Benchmark for Li4UO5 (I4/m)

Lattice constant c. Calculations give 4.44 Å with r²SCAN, 4.412 Å with GGA-PBEsol and 4.443 Å with HSE. Measurements give 4.457 Å (298 K, powder neutron diffraction) and 4.451 Å (298 K, powder X-ray diffraction).

Formation energy. Calculations give -2.711 eV/atom with r²SCAN, -2.648 eV/atom with HSE, -2.207 eV/atom with SOGGA11, -2.654 eV/atom with SevenNet-0+D3(BJ) (machine-learned potential), -2.741 eV/atom with r2SCAN+D4, -2.734 eV/atom with r2SCAN+rVV10, -2.562 eV/atom with GGA-PBEsol and -2.701 eV/atom with r2SCAN+U. Measurements give -2639.4 kJ/mol, or -2.7356 eV/atom (formation enthalpy, 298.15 K, solution calorimetry).

Lattice constant a. Calculations give 6.689 Å with r²SCAN, 6.68 Å with HSE and 6.683 Å with GGA-PBEsol. In the lab it is 6.721 Å (tetragonal).